Computed values

α-Tb2S3 | r2SCAN | formation energy from the elements -2.41 eV atom⁻¹
trigonal FeCu3Al6 (space group P3m1, trigonal) | r2SCAN | average volume per atom 14.4 Å³ per atom
monoclinic CsEuVS4 (space group P21/m, monoclinic) | r2SCAN+rVV10 | EFG Vzz (Cs) 5.21 ×10²¹ V/m² | EFG asymmetry (Cs) 0.45 | unsigned quadrupole coupling constant (QCC) of Cs 0.432 MHz | frequency of the uppermost Cs NQR line 0.091 MHz | EFG Vzz (Eu) 8.37 ×10²¹ V/m² | EFG asymmetry (Eu) 0.71
KAgCO3 (space group Ibca) | r2SCAN | bulk elastic modulus 39 GPa
orthorhombic SrBi2Ta2O9(100)/tetragonal BiOCl(001) junction | r2SCAN+rVV10 with HSE06 band edges | valence band offset ΔEv (positive if lower in BiOCl) 0.30 eV
Sc3Ge2S (space group Immm) | r2SCAN | interband part of Im ε(ω) at a photon energy of 3 eV 11 | interband part of Im ε(ω) at a photon energy of 5 eV 6.3
NaCaMoF6 (space group P-31c) | r2SCAN+U | EFG Vzz (F) 7.13 ×10²¹ V/m² | EFG asymmetry (F) 0.43
rhombohedral GaGeTe(0001)/rhombohedral KYS2(0001) junction | r2SCAN+rVV10 with HSE06 band edges | valence band offset ΔEv (positive if lower in KYS2) -0.36 eV | conduction band offset ΔEc (positive if lower in KYS2) -2.81 eV
tetragonal Fe4Rh (space group I4/m, tetragonal), double counting: fixed, bands: pbesol, kelvin: 600 | PBEsol+DMFT at 600 K with a fixed double counting, paramagnetic | DMFT-calculated electronic gap of the paramagnet 0.0 eV | largest long-lived local moment of the paramagnet along a single axis from dynamical mean-field theory 2.22 μB | largest single-axis instantaneous local moment from dynamical mean-field theory 2.59 μB
zinc-blende InP | r2SCAN | average volume per atom 25.8 Å³ per atom [experimental value: volume 25.03 Å³/atom (diffraction)]
orthorhombic In4AlP4Sb (space group Imm2, orthorhombic) | PET-OMAD-S (machine-learned potential) | lowest zone-center optical phonon frequency (negative if imaginary) 40.14 cm⁻¹ | mean phonon thermal conductivity κph at a temperature of 300 K 10.24 W m-1 K-1 | direction-averaged lattice contribution to the thermal conductivity at room temperature with every element isotopically pure 10.27 W m-1 K-1
CuIn0.125B0.875S2 (space group I-42d, tetragonal), random mixed crystal | HSE06 | computed VBM–CBM gap 2.77 eV